Calculated properties

Task: estimate the DFT-r2SCAN result for intermetallic V4Zn [I4/mmm].
Answer: mean Bader charge (V) 0.20 e and mean Bader charge (Zn) -0.79 e

Q: What does r²SCAN+SOC give for C6H5CuOS [P212121]?
A: The valence spin splitting is 0.00 meV and the conduction spin splitting is 0.00 meV.

Q: What does DFT-r2SCAN give for intermetallic Ti3NbFe [C2/m]?
A: The resistivity times mean free path along worst axis is 36.3 ×10⁻¹⁶ Ω m².

Task: estimate the DFT-r2SCAN result for ZrTi2H4 [Fd-3m].
Answer: interband ε2 (0.5 eV) 26, interband ε2 (0.75 eV) 35, interband ε2 (1 eV) 48, interband ε2 (1.25 eV) 49, interband ε2 (1.5 eV) 50 and interband ε2 (2 eV) 18

Q: What does WC give for a neutral He interstitial in Pd2SnSe3 (palladium tin selenide) [P-3] (supercell size: 36 atoms)?
A: The density of states within about 0.4 eV of the Fermi level is 0.486 states/eV per atom.

Task: estimate the DFT-r2SCAN result for intermetallic Gd3Ni6Al2 [Im-3m].
Answer: site moments (Gd) 7.10 μB

Q: What does r²SCAN+rVV10 give for the (001) surface of CdZn2I6 [Fdd2]?
A: The surface energy is 0.15 J/m².

Task: estimate the DFT-r2SCAN result for a configurationally random alloy of Bi2O2Te0.375Se0.625 [I4/mmm].
Answer: mixing energy 6.1 meV/atom, interaction parameter 0.130 eV per shared site, density 9.35 g/cm³ and volume above Vegard's law 1.0 %

Q: What does DFT-HSE06 give for interstitial O in HZO (HfZrO4) [Pc] (ordered alloy phase) (remark: the host may rearrange around O_i(+2); shallow levels aren't counted)?
A: The highest stable charge is 2 e.

Task: estimate the r²SCAN+rVV10 result for Ta2InC (tantalum indium carbide) [R3m].
Answer: formation energy -0.50 eV per atom

Task: estimate the DFT-PBEsol result for intermetallic HfMo [Cmme] (using the TiMo cell parameters).
Answer: density of states within about 0.2 eV of the Fermi level 0.994 states/eV per atom and mean Fermi velocity 4.438 10⁵ m/s

Task: estimate the DFT-r2SCAN result for KCa3SbO6 [R-3c].
Answer: nearest neighbours (Sb–O) 2.01 Å, nearest neighbours (Ca–O) 2.39 Å and nearest neighbours (K–O) 2.54 Å

Q: What does r²SCAN+rVV10 give for Rb3La3PuS8 (rubidium lanthanum plutonium sulfide) [R-3m]?
A: The volume is 31.7 Å³ per atom.

Q: What does r²SCAN+rVV10 give for TaRu2Te6 [C2/m]?
A: The magnetic moment is 0.04 μB per atom.

Task: estimate the DFT-r2SCAN result for intermetallic Hf3Zr3FeSn2 [P-62m].
Answer: field gradient Vzz (Hf) 17.0 ×10²¹ V/m², field gradient's asymmetry (Hf) 0.52, quadrupole coupling size (Hf) 1387 MHz, highest NQR line (Hf) 289 MHz, field gradient Vzz (Zr) -4.67 ×10²¹ V/m² and field gradient's asymmetry (Zr) 0.08

Q: What does DFT-r2SCAN give for CaGa2Sb2O7 [R32] (remark: signs depend on the cell's orientation)?
A: The second-harmonic coefficient (d11) is -3.26 pm/V.

Q: What does DFT-HSE06 give for CsLiMgTe2 (cesium lithium magnesium telluride) [C2/m]?
A: The formation energy is -1.20 eV per atom.

Q: What does rVV10 give for CaAu2F8 (calcium gold fluoride) [C2/m]?
A: The volume is 15.8 Å³ per atom.

Q: What does DFT-r2SCAN give for intermetallic LaNiOs [Imma]?
A: The interband ε2 (0.5 eV) is 61, the interband ε2 (0.75 eV) is 54, the interband ε2 (1 eV) is 43, the interband ε2 (1.25 eV) is 34, the interband ε2 (1.5 eV) is 31 and the interband ε2 (2 eV) is 26.

Task: estimate the DFT-r2SCAN result for intermetallic Zr3IrCu2 [Cmmm].
Answer: shear modulus 39.7 GPa, Young's modulus 109 GPa, Poisson ratio 0.37, density 9.38 g/cm³, hydrostatic bulk modulus 141 GPa and universal anisotropy index 0.70

Q: What does DFT-r2SCAN give for intermetallic Mg7Cu [P-6m2]?
A: The nearest neighbours (Mg–Mg) is 2.98 Å and the nearest neighbours (Mg–Cu) is 3.02 Å.

Task: estimate the DFT-HSE06 result for YTeO [Cmce].
Answer: elastic Debye temperature 268.7 K

Task: estimate the DFT-r2SCAN result for intermetallic Hf2V3Ru [R-3m].
Answer: states at the Fermi level 0.78 per eV per atom

Q: What does r²SCAN+rVV10 give for RbMgBr3 (rubidium magnesium bromide) [P63/mmc]?
A: The energy above hull is 0.0 meV/atom, the cohesive energy is 3.27 eV/atom and the density is 3.82 g/cm³.

Q: What does DFT-r2SCAN give for a (100)-oriented surface of HfVP (hafnium vanadium phosphide) [Pnma] (top layer P, then V)?
A: The surface energy is 2.50 J/m².

Q: What does DFT-r2SCAN give for Zr2Mo3Co [P63/mmc]?
A: The magnetic moment is 0.00 μB per atom.

Q: What does HSE06+SOC give for AgCd2GaO4 [I-42m]?
A: The electron mass in the lightest direction is 0.21 m_e, the electron mass in the heaviest direction is 0.23 m_e, the electron density of states mass is 0.22 m_e, the effective density of conduction states at 300 K is 2.5e+18 per cm³, the hole mass is 3.0 m_e and the hole mass in the lightest direction is 2.1 m_e.

Task: estimate the SG4 result for Na3AuS2 (sodium gold sulfide) [R32].
Answer: volume 29.7 Å³ per atom
When Na3AuS2 (R-3c) is measured, the volume is 23.31 Å³/atom (diffraction).

Task: estimate the r²SCAN+rVV10 result for BaPd2Sb2 (barium palladium antimonide) [P21/m].
Answer: mean Bader basin volume (Ba) 25.6 Å³, mean Bader basin volume (Pd) 21.9 Å³ and mean Bader basin volume (Sb) 25.7 Å³

Q: What does HSE06+SOC give for holes in Ag2HgSiO4 [Fmm2]?
A: The Seebeck coefficient at 900 K (doping 1e+18 per cm³) is 541 μV/K, the Seebeck coefficient at 900 K (doping 1e+19 per cm³) is 594 μV/K, the Seebeck coefficient at 900 K (doping 1e+20 per cm³) is 400 μV/K and the Seebeck coefficient at 900 K (doping 1e+21 per cm³) is 208 μV/K.

Q: What does r²SCAN shifted to the HSE06 gap give for Li4RhNbO6 (lithium rhodium niobium oxide) [C2]?
A: The refractive index at 589 nm (perpendicular to the ab plane) is 2.11, the refractive index at 589 nm (along b) is 2.30 and the refractive index at 589 nm (along a) is 2.31.

Task: estimate the vdW-DF result for CuAs2O6 [P-1] (uniaxial strain ε = -0.8% along [010]).
Answer: computed band gap 0.72 eV